cubic LiPtTe in F-43m, No. 216 | r2SCAN+rVV10 | density: 9.44 g/cc | formation energy ΔEcp relative to the most competing phases: 81 meV/atom | crystal binding energy relative to isolated atoms: 4.06 eV per atom | density of states at the Fermi energy: 0.44 per eV per atom
tetragonal AgHg2BSe4 in I-4, No. 82, electrons as charge carriers | HSE06 with spin–orbit coupling | thermoelectric power at 600 K and a carrier density of 1e+18 cm⁻³: -272 μV K⁻¹ | thermoelectric power at 600 K and a carrier density of 1e+19 cm⁻³: -113 μV K⁻¹
CuS in P63mc, -1.2% biaxial strain in the (0001) plane | PBEsol | average volume per atom: 16.6 A^3/atom [measured: unstrained CuS (P63/mmc): volume 17.01 Å³/atom (diffraction)]
tetragonal La3AcCu2O8 in P4mm, No. 99 | r2SCAN+U | formation enthalpy: -2.92 eV per atom
Sc5Ni4Au in P4/mmm | r2SCAN | ε2^inter(0.5 eV): 17 | ε2^inter(0.75 eV): 17 | ε2^inter(1 eV): 13 | ε2^inter(1.25 eV): 8.1 | ε2^inter(1.5 eV): 6.0 | ε2^inter(2 eV): 6.0
hexagonal ZrIrSn in P-62m, No. 189 | r2SCAN | computed band-gap energy: 0.00 eV
orthorhombic BaAu3Ga2 in Cmcm, No. 63 | r2SCAN | average Bader volume of Ba: 26.9 Å³ | average Bader volume of Au: 25.3 Å³ | average Bader volume of Ga: 14.7 Å³
tetragonal ScTaAu8 in P4/m, No. 83 | PBEsol | average volume per atom: 17.2 A^3/atom
orthorhombic CrWO4 in Cmmm, No. 65 | r2SCAN+U | temperature derivative of thermal pressure in the a direction at room temperature: 2.2 MPa/K | ∂Pb/∂T at constant strain at room temperature: 2.5 MPa/K | thermal pressure slope ∂Pth/∂T along c at room temperature: 3.4 MPa/K
monoclinic Y(SeO3)F in P2_1/m, No. 11 | r2SCAN (remark: elastically unstable) | elastic tensor component C44: 15.9 GPa | elastic tensor component C55: 10.8 GPa | elastic tensor component C66: 5.7 GPa | elastic tensor component C15: 1.7 GPa | elastic tensor component C25: -6.9 GPa | elastic tensor component C35: -24.7 GPa
Mg3ZnO4 in P-43m, Li on Zn's site | r2SCAN with HSE06 band edges (remark: further charges may be stable) | emission FWHM at room temperature for electron capture in charge state 0: 0.66 eV
tetragonal MoPt14Cu in P4/mmm, No. 123 | r2SCAN | (Vxx − Vyy)/Vzz at the Mo site: 0.00 | zz component of the Cu electric-field-gradient tensor in its principal axis system: 0.76 ×10²¹ V/m² | (Vxx − Vyy)/Vzz at the Cu site: 0.00
Zn2InTaN4 in Pmn21, at 600 K | r2SCAN | 100 × F_cubic/F_harmonic at classical thermal displacements: 23 | four-phonon percentage of the total scattering rate of heat-carrying phonons: 14 | percent of lattice heat conduction due to interband phonon tunneling: 2
trigonal InGa5Bi6 in P3m1, No. 156, pressure: 4 GPa | LDA | computed band-gap energy: 0.00 eV
orthorhombic BaGeSi in Pmmm, No. 47 | r2SCAN | average Bader volume of Ba: 28.6 Å³ | average Bader volume of Ge: 31.2 Å³ | average Bader volume of Si: 24.6 Å³
triclinic C10H18CaO5 in P-1, No. 2, electrons as charge carriers | HSE06 with spin–orbit coupling (remark: The electrons are so heavy that they may hop rather than move in bands, which the calculation assumes) | thermoelectric power at room temperature and a carrier density of 1e+18 cm⁻³: -678 μV K⁻¹ | thermoelectric power at room temperature and a carrier density of 1e+19 cm⁻³: -480 μV K⁻¹ | thermoelectric power at room temperature and a carrier density of 1e+20 cm⁻³: -284 μV K⁻¹ | thermoelectric power at room temperature and a carrier density of 1e+21 cm⁻³: -102 μV K⁻¹